Simulation summary

Within DFT-r2SCAN, CaPd₁₂ in P6/mmm, #191 is found to have a bulk resistivity times mean free path along the axis where the product is largest of 10.7 ×10⁻¹⁶ Ω m². Within r²SCAN+rVV10, Rb₂CeSc₂S₆ in C2/m, #12 is found to have a main component Vzz of the EFG tensor at Sc of 0.52 ×10²¹ V/m², an asymmetry parameter of the electric field gradient at Sc of 0.14, a Sc NQCC (absolute value) of 2.75 MHz and a maximum scandium nuclear quadrupole resonance (NQR) frequency of 0.588 MHz. Within r²SCAN+rVV10, K3La2YS6 in C2/m is found to have a shortest Y–S distance of 2.78 angstrom, a shortest La–S distance of 2.89 angstrom and a shortest K–S distance of 3.18 angstrom. Co at infinite dilution in Cu₂HgSnTe₄ in I4̄2m, #121 was studied in r²SCAN+rVV10 (remark: it replaces Hg), where its E_sol at the solubility limit equals 0.54 eV, its ΔV equals -18.3 Å³ per solute atom and its μ_solute equals 2.2 μB. YNiGaAl₃ in Cmcm, #63 was studied in DFT-r2SCAN, where its real part of the dielectric function at 633 nm equals 0.58 and its absorptive part ε2 of the complex permittivity for 633 nm light equals 23. Within DFT-r2SCAN, Na₄MgGe₂Se₆ in C2, #5 is found to have a strongest infrared line wavenumber of 189 1/cm, an intensity of the strongest IR band of 331 km/mol, a total integrated IR intensity of 2611 km/mol and a frequency of the highest polar LO mode of 323 1/cm. Nb₄Sn₃(101) surface in I4/mmm, #139 (thickness t = 10.6 Å) was studied in DFT (LDA), where its electronic density of states near the Fermi level (within about 0.2 eV) equals 0.764 states/eV per atom. Within r²SCAN+rVV10 shifted to the HSE06 gap, Tl2OsBr6 in I4/mmm is found to have a calculated optical absorption onset relative to Eg of 0.26 eV, a direct absorption onset at α = 10 μm⁻¹ of 2.44 eV, an optical absorption coefficient for vertical transitions at a wavelength of 589 nm of 1.4 per μm and an ideal PCE at 0.5 μm absorber thickness (direct transitions only) of 17.1 %. In the lab, GaS (3-layer polytype, R-3m) at ambient pressure shows a = 3.605, c = 23.45 Å (powder X-ray diffraction). In the lab, GaS (hexagonal (lamellar), P63/mmc) at ambient pressure shows a density of 3.86 g/cm³. GaS in R-3m (at 4 GPa) was studied in HSE06+D3, where its unit-cell parameter a equals 3.516 angstrom, its lattice parameter c equals 22.11 angstrom, its ρ equals 4.284 g/cm3, its avg. NN distance rNN equals 2.297 angstrom, its smallest first-neighbour distance of gallium equals 2.297 angstrom and its first-shell Ga bond distance (max.) equals 2.411 angstrom. Within r²SCAN+U, TlMnNpCl6 in P-31c is found to have a 6s-projected electron count per Tl site in the occupied bands of 2.0, an occupied Tl 6s band center relative to the valence band maximum of -4.00 eV, a 6p-projected electron count per Tl site in the occupied bands of 0.6, a 3d-projected electron count per Mn site in the occupied bands of 5.2, an occupied Mn 3d band center relative to the valence band maximum of -3.66 eV and a 6d-projected electron count per Np site in the occupied bands of 1.6. Within DFT-PBEsol, HfNb₂RuN₄ in P3m1, #156 is found to have a lowest optical-branch frequency at the BZ center (negative for an imaginary mode) of -156.8 1/cm. TiCrMn in Imma was studied in r²SCAN + spin-orbit coupling, where its spin magnetization equals 0.25 T.